Simulation summary

C$_{2}$H$_{6}$Hg$_{2}$O$_{6}$Te$_{2}$ (C2/c), at 6 GPa by DD-RSH-CAM → calculated E$_{g}$^dir 3.545 eV
NaInSe2 (R3m) by PBEsol → calculated E$_{g}$^dir 1.005 eV
GeP, sheet, two layers, turned 180°, P over Ge by HSE06+D3 → calculated E$_{g}$^dir 2.506 eV, binding energy per unit area between the two layers 0.209 J/m²
WMoSSe$_{3}$ (Pm), +0.8% uniaxial strain along [010] by LDA → calculated E$_{g}$^dir 1.332 eV
As$_{2}$O$_{3}$ (C2), two-dimensional (2D) nanosheet, 4 layers by rev-vdW-DF2 → calculated E$_{g}$^dir 3.995 eV; vs observed: bulk As2O3 (monoclinic, P21/c): band gap 4.0 eV
CdS (P63mc) by PBEsol → calculated E$_{g}$^dir 0.979 eV; vs observed: CdS (sphalerite, F-43m): band gap 2.42 eV (298 K)
Na$_{3}$VTe$_{4}$ (sodium vanadium telluride) (R3m), at 3 GPa by r2SCAN → calculated E$_{g}$^dir 0.181 eV
wurtzite BeO (P63mc), +3.6% shear strain between [11-20] and [0001] by HSE06 → calculated E$_{g}$^dir 9.439 eV; vs observed: unstrained BeO (wurtzite, P63mc): band gap 10.6 eV
ordered ZnSe$_{0.5}$Te$_{0.5}$ (P3m1) by HSE06 → calculated E$_{g}$^dir 1.488 eV; vs observed: ZnSe0.5Te0.5 (alloy, F-43m): band gap 2.3 eV
InGaB$_{2}$As$_{4}$ (P1) by GW (G0W0 from HSE06) → calculated E$_{g}$^dir 0.860 eV
HfPt$_{2}$S$_{6}$ (hafnium platinum sulfide) (R-3) by rVV10 → calculated E$_{g}$^dir 1.326 eV
InGa$_{6}$As$_{6}$Sb (R3m), at 8 GPa by HSE06 → calculated E$_{g}$^dir 0.897 eV